SnBS3 (P2_1/c), holes; HSE06+SOC; Seebeck coefficient at 600 K and a carrier concentration of 1e+18 cm⁻³: 732 μV K⁻¹; Seebeck coefficient at 600 K and a carrier concentration of 1e+19 cm⁻³: 534 μV K⁻¹; Seebeck coefficient at 600 K and a carrier concentration of 1e+20 cm⁻³: 337 μV K⁻¹; Seebeck coefficient at 600 K and a carrier concentration of 1e+21 cm⁻³: 146 μV K⁻¹
LaYMg2Ni8 (R3m); r2SCAN; volume: 14.4 Å³ per atom
Mg8AgLu2LiS12 (C2), temperature: 300; HSE06; c-axis lattice thermal conductivity at 300 K from the Boltzmann transport equation with HSE06: 1.34 W/mK
InZn2Ca (101) (Pmma), top layer Zn, then In and, on the other side, top layer Ca, then Zn; r2SCAN; γ_avg: 0.92 J/m2; mean direction-averaged surface stress (tensile positive): 0.8 N/m
HfTi4Zn5 (P4/mmm); r2SCAN (remark: metallic, and in good metals electrons carry most of the heat); B/G: 2.08; v_l: 5.12 km/s; transverse wave speed c_T: 2.77 km/s; Debye sound velocity v_D: 3.09 km/s; Debye temperature: 368 K; minimum lattice thermal conductivity: 0.95 W/mK
Rb2Na3CuAs2 (P63/mmc); r2SCAN+rVV10; in-plane (ab) hole effective mass: 3.0 m₀; hole effective mass along c: 1.4 m₀
Sr3Ga3Ge2SbO14 (P321); r2SCAN (remark: without LO-TO splitting); top zone-centre optical mode: 834 cm-1
SnRh2Ca (Fm-3m), elements: metals; r2SCAN; energy cost of the most favourable interchange of two atoms of different species: 0.87 eV
Ga4PtMg (Cmcm); r2SCAN (remark: metallic, and in good metals electrons carry most of the heat); B/G: 2.98; v_l: 3.99 km/s; transverse wave speed c_T: 1.92 km/s; Debye sound velocity v_D: 2.16 km/s; Debye temperature: 248 K; minimum lattice thermal conductivity: 0.65 W/mK
ordered Cd0.5Hg0.5S0.25Te0.75 (R3m); TASK; calculated E_g: 0.00 eV
C5FeO5 (C2/c), pressure: 1.5 GPa; r2SCAN+D3(BJ); cell parameter a: 11.17 Å; b: 6.442 Å; lattice parameter c: 8.770 Å; mass density: 2.175 g/cc; mean distance to the closest neighbouring atom: 1.200 Å; shortest C–X distance (X in the first shell): 1.139 Å; vs observed: C5FeO5 (C2/c): a = 11.71, b = 6.8, c = 9.28 Å (X-ray diffraction, on the paper's own axes)
AgSe2O5 (C2/c); r2SCAN+rVV10; electron density-of-states effective mass: 4.6 m₀; electron effective density of states (Nc) at 300 K: 2.5e+20 cm^-3; gap to the next-higher conduction band in the same spin channel: 0.00 eV; m_h: 1.8 m₀; hole DOS effective mass: 1.9 m₀; effective DOS N_v (T = 300 K): 6.7e+19 cm^-3